{"formula": "Cl2 Co4 Mn5 S8", "sg": "Pmm2", "xc": "r2SCAN+rVV10", "density [g/cm³]": 3.60, "energy above competing phases [meV/atom]": 37, "cohesive energy [eV/atom]": 4.29}
{"formula": "Al1 C2 Nb1", "sg": "P3m1", "xc": "r2SCAN meta-GGA", "formation energy [eV/atom]": -0.13}
{"formula": "Ca3B2N3", "sg": "Cmmm", "xc": "r2SCAN meta-GGA", "formation energy [eV/atom]": -0.95}
{"formula": "Ba1 Cu2 Ga1 S4", "sg": "Ama2", "xc": "DFT (PBE)", "volume [Å³/atom]": 22.6}
{"formula": "C1 Ca1 O3", "sg": "R32", "xc": "PET-OMAD, harmonic (on a structure that the potential relaxed and DFT didn't)", "lowest optical phonon at Γ (negative if imaginary) by a learned potential [cm⁻¹]": 93, "highest phonon at Γ without the LO shift by a learned potential [cm⁻¹]": 1391, "lowest phonon among the waves that double the cell (negative if imaginary) by a learned potential [cm⁻¹]": 18, "most imaginary phonon (negative, or 0 if there is none) by a learned potential [cm⁻¹]": 0, "top of the phonon spectrum by a learned potential [cm⁻¹]": 1510, "mean phonon frequency by a learned potential [cm⁻¹]": 526, "observed": "C1 Ca1 O3 (Pnma): highest zone-centre phonon 1575 cm⁻¹ (298 K, Raman spectroscopy)"}
{"formula": "Cr1 Cs2 F4", "sg": "C2/m", "xc": "r2SCAN+U", "computed band gap [eV]": 3.32}
{"formula": "Cu₂O grown in a hydrogen ambient (10^−2 bar, 1100 °C, anion share 1) with Na at a doping level of 10^19.8 cm⁻³ and given a post-growth anneal at 650 °C", "xc": "HSE06 with PBEsol spin-orbit and vibrational shifts", "remark": "hydrogen from H2 or its compound with the anion, whichever gives it the lower chemical potential", "acceptor level [eV]": 0.145}
{"formula": "Cu1 Mn2 O6 Pb1", "sg": "Cmmm", "xc": "r2SCAN+U", "formation energy [eV/atom]": -1.47}
{"formula": "Bi3 I2 Na1 O4", "sg": "Amm2", "xc": "r2SCAN meta-GGA", "Fröhlich coupling α of the electrons": 2.33, "binding of the electrons' large polaron [meV]": 76.0, "mean energy of the longitudinal polar phonons [meV]": 32, "electronic permittivity behind the polarons": 5.78}
{"formula": "cubic AlP", "case": "+2% uniaxial deformation along [111]", "xc": "GW (G₀W₀@PBE)", "computed smallest direct gap [eV]": 3.902, "observed": "unstrained AlP (F-43m): smallest direct gap 3.6 eV (298 K)"}
{"formula": "Ca3 Cu2 N3", "sg": "I4/mmm", "xc": "isotropic Eliashberg theory in PBEsol", "superconducting temperature by isotropic Eliashberg theory [K]": 0.0}
{"formula": "Ba3SrO4", "sg": "I4/mmm", "xc": "r2SCAN meta-GGA", "density [g/cm³]": 5.77, "energy above competing phases [meV/atom]": 24, "cohesive energy [eV/atom]": 5.20}
{"formula": "Mn4 O5 V1", "sg": "Immm", "xc": "r2SCAN+U", "density [g/cm³]": 5.39, "energy above competing phases [meV/atom]": 32}
{"formula": "Zn2AlSbSe2", "sg": "P3m1", "xc": "r2SCAN+rVV10", "mass of the electrons' large polaron [mₑ]": 0.135, "mass of the holes' large polaron [mₑ]": 0.556, "Fröhlich coupling α of the electrons": 0.28, "binding of the electrons' large polaron [meV]": 8.2, "Fröhlich coupling α of the holes": 0.55, "binding of the holes' large polaron [meV]": 16.4}
{"formula": "Cu", "case": "under 12 GPa", "xc": "DFT (PBEsol)", "density of states within about 0.2 eV of the Fermi level [states/eV per atom]": 0.287, "mean Fermi velocity [10⁵ m/s]": 11.06, "Drude plasma energy (mean over directions) [eV]": 9.348, "resistivity times mean free path, ρλ (mean over directions) [10⁻¹⁶ Ω m²]": 6.258, "observed": "Cu (Fm-3m) at ambient pressure: plasma energy 9.3 eV (bulk)"}
{"formula": "Ge2 Ir2 Sr1", "sg": "I4/mmm", "xc": "DFT (PBEsol)", "volume [Å³/atom]": 18.6}
{"formula": "B1 In1 N2", "sg": "P4̄m2", "case": "(110)-plane biaxial strain: +1%, cell clamped out of plane", "xc": "HSE06@PBE", "computed band gap [eV]": 1.86}
{"formula": "K2S", "sg": "Fm-3m", "case": "+3% uniaxial strain along [111]", "xc": "DFT (PBEsol)", "energy relative to the unstrained cell [meV/atom]": 2.018, "uniaxial stress, positive in tension [GPa]": 0.672}
{"formula": "Li1 O3 Pu1", "sg": "P6₃/mmc", "xc": "r2SCAN meta-GGA", "density [g/cm³]": 8.71, "cohesive energy [eV/atom]": 5.40}
{"formula": "Au1 Cs1 I2", "sg": "Pnma", "xc": "r2SCAN+rVV10", "formation energy [eV/atom]": -0.89}
{"formula": "spinel Y₂CdSe₄", "sg": "Fd3̄m", "xc": "r2SCAN meta-GGA", "formation energy [eV/atom]": -1.78}
{"formula": "M-fergusonite LuNbO₄", "xc": "DFT (PBEsol)", "computed band gap [eV]": 3.55}
{"formula": "As3 N5", "sg": "Imm2", "xc": "DFT (PBEsol)", "static dielectric constant": 14.5}
{"formula": "ZrRuNiSi2", "sg": "I-4m2", "xc": "DFT (PBEsol)", "elastic constant C33 [GPa]": 338.8, "elastic constant C44 [GPa]": 97.15, "Poisson's ratio (Hill average)": 0.285, "longitudinal speed of sound in a polycrystal [km/s]": 6.790, "transverse speed of sound in a polycrystal [km/s]": 3.721, "elastic Debye temperature [K]": 508.9}
{"formula": "Br3 Cu1 I2 Mg2", "sg": "P2₁/m", "xc": "r2SCAN+rVV10", "formation energy [eV/atom]": -1.22}
{"formula": "In1 P1", "case": "+1.2% uniaxial deformation along [110]", "xc": "GFN1-xTB (tight binding)", "volume [Å³/atom]": 26.8, "observed": "unstrained In1 P1 (F-43m): volume 25.41 Å³/atom (diffraction)"}
{"formula": "LuPt2Si", "sg": "Pnma", "case": "(301) surface", "xc": "r2SCAN meta-GGA", "work function [eV]": 4.34}
{"formula": "cubic perovskite CsCaBr₃", "sg": "Pm3̄m", "xc": "r2SCAN+rVV10", "volume [Å³/atom]": 36.4}
{"formula": "Cd1 Cs1 Se3 Y1", "sg": "R3m", "xc": "HSE06 hybrid DFT", "computed least direct gap [eV]": 2.60, "observed": "Cd1 Cs1 Se3 Y1 (Cmcm): optical gap 2.54 eV (for light along the 11.1 Å axis, at an unstated temperature, by optical absorption, on a single crystal)"}
{"formula": "rutile SnO2", "sg": "P42/mnm", "case": "-0.75% biaxial strain in the (001) plane", "xc": "DFT (PBEsol)", "lowest optical phonon at the zone centre (negative if imaginary) [cm⁻¹]": 88.04, "mean lattice thermal conductivity at 300 K [W/(m K)]": 36.60, "lattice thermal conductivity across the c axis at 300 K [W/(m K)]": 31.51, "lattice thermal conductivity along the c axis at 300 K [W/(m K)]": 46.79, "mean lattice thermal conductivity at 300 K with a single isotope of each element [W/(m K)]": 38.44, "observed": "unstrained SnO2 (P42/mnm): thermal conductivity 0.302 W/(cm K) (ceramic, 310.5 K, 98 wt% SnO2, bulk density 6.56 g/cm3), thermal conductivity 98 W/(m K) (along c, 300 K); unstrained SnO2 (rutile, P42/mnm): thermal conductivity 55 W/(m K) (in the basal plane)"}
{"formula": "Bi1 O2 Rb1", "sg": "C2/c", "xc": "r2SCAN, of the electrons alone, at long wavelengths", "refractive index": 1.930, "birefringence": 0.316}
{"formula": "Ir5 Sc1 Zn4", "sg": "C2/m", "xc": "r2SCAN meta-GGA", "density [g/cm³]": 14.96, "cohesive energy [eV/atom]": 4.95, "states at Fermi level [per eV per atom]": 0.39}